Calculated properties

At the r2SCAN+rVV10 shifted to the HSE06 gap level, barium triselenide (BaSe3) (space group P2_12_12, #18) shows a computed onset above band gap of 0.17 eV, an onset of direct absorption at 10 per μm of 1.73 eV and an efficiency of an ideal solar cell 0.5 μm thick by direct absorption of 28.0 %. In experiments on unstrained Ag (Fm-3m), the volume is 17.05 Å³/atom (293 K, diffraction). According to OFR2, bcc metallic silver (+1.2% [001] uniaxial strain) has a volume of 17 Å³/atom. According to GGA-PBEsol, ZrTiO4 (space group P-421m) (+2% uniaxial strain along [001]) has a hole mass (harmonic mean over directions) of 2.120 m_e, an energy relative to the unstrained cell of 5.023 meV/atom and a uniaxial stress, positive in tension of 7.086 GPa. According to r²SCAN, the (112) surface of Y2Ir2Cu (space group Immm) has a surface energy of 1.4 J/m2. At the r2SCAN with HSE06 band edges level, interstitial As in polar orthorhombic zirconium(IV) oxide (under the most favorable growth conditions for the defect) (remark: further charges may be stable) shows a formation energy with Fermi level in mid gap of 6.01 eV. According to r2SCAN+U+rVV10, RbZnMnCl5 (space group C2/c, #15) has a mean Bader charge (Rb) of 0.87 e, a mean Bader charge (Zn) of 1.18 e, a mean Bader charge (Mn) of 1.47 e and a mean Bader charge (Cl) of -0.71 e. According to r²SCAN, K2OsCdH6 (space group P-3m1, #164) has a mean Bader charge (K) of 0.82 e, a mean Bader charge (Os) of 0.15 e, a mean Bader charge (Cd) of 0.60 e and a mean Bader charge (H) of -0.40 e. At the GGA-PBEsol level, CaHF (space group P4/nmm) shows a shear modulus (Hill average) of 37.49 GPa, a Young's modulus (Hill average) of 93.92 GPa, an elastic constant C11 of 111.8 GPa, an elastic constant C12 of 48.69 GPa and an elastic constant C13 of 31.87 GPa. At the r²SCAN level, NaBaPdH3 (space group P63/mmc) shows a percent change of axes for 1 percent of volume (a) of 0.33 and a percent change of axes for 1 percent of volume (c) of 0.34. According to r²SCAN, Ba3ScZn4 (space group P4/mmm, #123) has a colour CIELAB (L*) of 79, a colour CIELAB (a*) of -3, a colour CIELAB (b*) of 3 and a colour CIELAB (C*) of 5. Experiment gives BaSnO3 (Pm-3m) a density of 7.24 g/cm³ (cubic, 298 K). According to r²SCAN, cubic barium metastannate (space group Pm-3m, #221) has an energy above hull of 0.0 meV/atom, a cohesive energy of 5.23 eV/atom, a density of 7.16 g/cm³ and a formation energy with spin-orbit coupling of -2.458 eV/atom. At the GGA-PBEsol level, Lu2S2Te (space group Immm, #71) shows a bulk modulus of 51 GPa.